Computed values

## MgBr2(0001)/Bi2GeTe4(0001) junction
r2SCAN+rVV10 results
work of separation: 0.184 J/m²
shortest distance across: 3.77 Å
interface dipole: -0.0703 eV

## GaMn3Hf2 [R-3m, No. 166], at 20 gigapascals
PET-OMat-S (machine-learned potential) results
volume: 13 Å³/atom

## InPd4Ti5 [Pmmm, No. 47]
r2SCAN results
states at the Fermi level per eV per atom of its element (Ti 3d): 1.07
states at the Fermi level per eV per atom of its element (Pd 4d): 0.28
states at the Fermi level per eV per atom of its element (In 5s): 0.066
states at the Fermi level per eV per atom of its element (In 5p): 0.19

## As0.067Ga0.933P [F-43m, No. 216], substitutionally disordered alloy
r2SCAN results
volume: 20 Å³/atom

## CuGa5Se8 [P-42m]
r2SCAN results
electronic permittivity by r2SCAN: 7.74
observed: electronic permittivity 7 (polycrystal, 295 K, Sellmeier fit to ellipsometric refractive index)

## CuY8As3Te4 [R-3m, No. 166]
r2SCAN+rVV10 results
field gradient Vzz (Cu): 0.09 ×10²¹ V/m²
field gradient's asymmetry (Cu): 0.00
quadrupole coupling size (Cu): 0.503 MHz
highest NQR line (Cu): 0.252 MHz
field gradient Vzz (As): 0.56 ×10²¹ V/m²
field gradient's asymmetry (As): 1

## Bi2Au3KRb2 [R-3m, No. 166], [0001]–[11-20] shear strain: +4.5%
r2SCAN results
hole mass (harmonic mean over directions): 0.356 m_e
energy relative to the unstrained cell: 1.663 meV/atom
shear stress: 0.352 GPa

## Zn17Ho2 [P63/mmc, No. 194]
r2SCAN results
volume: 15 Å³/atom
observed: Zn17Ho2 (R-3m): volume 16.00 Å³/atom (diffraction)

## CaC12 [P6/mmm, No. 191]
r2SCAN+rVV10 results
unscreened plasma energy of free electrons: 5.29 eV
least unscreened plasma energy over polarisations: 2.53 eV
lowest plasmon: 5.83 eV
plasmonic quality −ε1/ε2 at 633 nm: 5.7
sunlight absorbed by an opaque piece: 34 %
daylight through a 10 nm film: 88 %

## zinc-blende GaAs [F-43m], Be on Ga's site next to O on As's site
r2SCAN results
lowest energy found relative to the nearest pair (charge 0, 4.7 Å apart): 0.37 eV

## PaCa2Li3S6 [C2/m, No. 12]
r2SCAN results
mean electron effective mass: 29.00 m_e

## SnHfS2Se2 [Cm, No. 8], [001] axis strained uniaxially by -1.5%
r2SCAN+D3(BJ) results
energy relative to the unstrained cell: 1.633 meV/atom
uniaxial stress, positive in tension: -1.470 GPa